monoclinic CaLuCuTe3 (space group P21/m, No. 11)
functional: r2SCAN+rVV10
formation energy relative to the convex hull: 14 meV/atom
cohesive energy (E_coh): 4.36 eV per atom
mass per unit volume: 6.50 g cm⁻³
DFT+SOC formation energy: -1.281 eV per atom

orthorhombic Ho3GaO6 (space group Cmc21, No. 36), at a temperature of 600 K
functional: r²SCAN
cutoff frequency for 50% of the phonon heat transport in 100 nm grains: 60 cm⁻¹
cutoff frequency for 90% of the phonon heat transport in 100 nm grains: 193 cm⁻¹

orthorhombic Ca2Pt3Au3Al4 (space group Cmmm, No. 65)
functional: r²SCAN
mass per unit volume: 10.23 g cm⁻³
avg. NN distance r_NN: 2.689 Å
a: 5.656 Å
cell length b: 9.769 Å
c: 8.018 Å
average distance d_avg from Pt to the 8 nearest atoms: 2.701 Å

trigonal Mg2Al2Te2Se3 (space group P-3m1, No. 164), electrons in the conduction band
functional: r2SCAN+SOC
thermopower at 600 K for a doping level of 1e+18 cm⁻³: -598 uV/K
thermopower at 600 K for a doping level of 1e+19 cm⁻³: -400 uV/K
thermopower at 600 K for a doping level of 1e+20 cm⁻³: -211 uV/K
thermopower at 600 K for a doping level of 1e+21 cm⁻³: -69 uV/K

tetragonal YIr4Sn6 (space group I-42m, No. 121)
functional: r²SCAN
N_4d(E_F) of Y in states/(eV·Y atom): 0.63
N_5d(E_F) of Ir in states/(eV·Ir atom): 0.31
N_5s(E_F) of Sn in states/(eV·Sn atom): 0.030
N_5p(E_F) of Sn in states/(eV·Sn atom): 0.21

triclinic CuV6O15 (010) surface (space group P-1, No. 2), terminated by 2 O, with 3 O beneath
functional: r²SCAN
WF: 6.35 eV

monoclinic Cu2HgGeTe2Se2 (space group C2, No. 5), antisite Se on the Te sublattice (SeTe), Δμ at the growth limit of lowest defect ΔH_f
functional: r2SCAN+rVV10 with HSE06 band edges
defect formation energy at mid-gap: 0.09 eV

monoclinic Li3Mn2US6 (space group C2/m, No. 12)
functional: r²SCAN
formation energy relative to the convex hull: 0.0 meV/atom
cohesive energy (E_coh): 4.32 eV per atom
mass per unit volume: 4.28 g cm⁻³
DFT+SOC formation energy: -1.460 eV per atom

monoclinic Ir5CuGa6 (space group P2/m, No. 10)
functional: r²SCAN
N_5d(E_F) of Ir in states/(eV·Ir atom): 0.32
N_3d(E_F) of Cu in states/(eV·Cu atom): 0.095
N_4s(E_F) of Ga in states/(eV·Ga atom): 0.027
N_4p(E_F) of Ga in states/(eV·Ga atom): 0.14

tetragonal magnesium boronitride (space group P4/mmm, No. 123), -2.4% axial strain in the [001] direction
functional: r²SCAN
softest optical mode frequency at q = 0 (negative if unstable): 151.1 cm⁻¹
κ_l,avg (300 K): 16.14 W/mK
lattice thermal conductivity perpendicular to the c axis at 300 K: 19.61 W/mK
average κ_L at 300 K (isotopically pure): 16.70 W/mK

monoclinic Rb2Ni3F8 (space group C2/m, No. 12)
functional: r2SCAN+U
spontaneous magnetization: 0.34 T

monoclinic Ag3PdF6 (space group P21/c, No. 14)
functional: HSE06
computed VBM–CBM gap: 1.76 eV

a-La0.5Ta0.5O1.22N0.52/3C-SiC gate stack
functional: r2SCAN with hybrid band edges
remark: a learned potential made the glass; this method failed its lab check
conduction band offset (CBO, La0.5Ta0.5O1.22N0.52 minus 3C-SiC): 1.089 eV
valence band offset (VBO, barrier for holes from 3C-SiC into La0.5Ta0.5O1.22N0.52): 0.935 eV

α-tellurium(IV) oxide, biaxially strained by +1% in the (001) plane
functional: DD-RSH-CAM
computed minimum direct band gap: 4.809 eV
median photon energy of the optical transitions: 8.116 eV
measured: unstrained TeO2 (alpha-TeO2 (paratellurite), P41212): smallest direct gap = 3.79 eV (powder, diffuse reflectance spectroscopy)

monoclinic CaPb2Sn3Te6 (space group C2/m, No. 12), 119Sn Mössbauer spectroscopy
functional: r2SCAN+rVV10
mean isomer shift δ with respect to CaSnO3 or SnO2: 3.66 mm/s

diamond cubic elemental silicon, Au-Na pair (Au_Si–Na_i)
functional: HSE06
binding energy (positive = bound) for Au_Si⁰ + Na_i⁺ ⇌ (Au_Si-Na_i)⁺: 0.23 eV
binding energy (positive = bound) for Au_Si⁻ + Na_i⁺ ⇌ (Au_Si-Na_i)⁰: 0.64 eV
binding energy (positive = bound) for Au_Si⁻ + Na_i⁺ + e⁻ ⇌ (Au_Si-Na_i)⁻: 1.00 eV
binding energy (positive = bound) for Au_Si⁻ + Na_i⁺ + 2 e⁻ ⇌ (Au_Si-Na_i)²⁻: 1.01 eV